Calculated properties

| compound | space group | system | functional | remark | result | observed |
|---|---|---|---|---|---|---|
| Ti2C | P-3m1 | - | r2SCAN | - | theoretical E_gap 0.00 eV | - |
| BaUBr6 | Cc | - | r2SCAN+rVV10 | - | electric field gradient V_zz at Ba 4.35 ×10²¹ V/m²; asymmetry parameter η of the Ba EFG tensor 0.54; Ba NQCC (absolute value) 24.8 MHz; frequency of the uppermost Ba NQR line 13.0 MHz | - |
| HfP2Se6 | Fdd2 | - | r2SCAN+rVV10 | - | energy offset between the first and second valence bands 0.10 eV | - |
| Co6GaAl5 | Cmmm | (010) surface plane, Co2GaAl-terminated, with Co2Al2 beneath and, on the other side, Co2Al2-terminated, with Co2Al2 beneath | r2SCAN | - | mean surface energy γ 2.16 J/m2; average of the principal surface stresses (mean of both faces, tension positive) 2.5 N/m | - |
| 29.7Al2O3–55.1SiO2–15.2Y2O3 glass (mol%) | - | - | a learned potential | - | mass density 3.133 g/cm³; number of atoms per unit volume 75.272 atoms/nm³; mean cation co-ordination number 4.643 | - |
| film of hexagonal La (0001) on WSi2 (001) | - | - | r2SCAN+rVV10 | - | interface separation energy 3.47 J/m2; minimum distance across the interface d_min 2.91 Å; ΔΦ (La relative to WSi2) -1.23 eV | - |
| Si10Ge6Te49Se35 glass | - | - | r2SCAN+rVV10 | a learned potential made the glass; the alloy has partly unmixed; this method failed its lab check; its conductivities tend to be low | AF thermal conductivity at 100 K 0.114 W/mK; AF thermal conductivity at 150 K 0.118 W/mK; AF thermal conductivity at 200 K 0.120 W/mK; AF thermal conductivity at 250 K 0.121 W/mK; AF thermal conductivity at 400 K 0.122 W/mK; AF thermal conductivity at 500 K 0.122 W/mK | - |
| ScNbO4 | I41/a | - | r2SCAN + SOC | - | r2SCAN+SOC band gap 3.84 eV | ScNbO4 (monoclinic wolframite-type, P2/c): band gap = 4.8 eV (powder, UV-vis diffuse reflectance) |
| LiYUSe4 | Imma | - | r2SCAN+rVV10 | - | average electron effective mass 4.70 m_e | - |
| Nb3Mo3PtAl | R3 | - | BEEF-vdW | doubtful: the average over energy may be far from the value at the Fermi level itself, and can even change the other way | density of states N(E) averaged over approximately E_F ± 0.2 eV 1.256 states/eV per atom | - |
| Sr2DyTaO6 | P21/c | - | r2SCAN | - | shear modulus 81 GPa; modulus of elasticity in tension 206 GPa | - |
| SrMgP2O7 | P21/c | - | r2SCAN | - | shear modulus 42.9 GPa; modulus of elasticity in tension 106 GPa; Poisson's ratio ν 0.24; ρ 3.39 g/cm³; bulk modulus of elasticity 66.4 GPa; universal anisotropy index A^U 0.37 | - |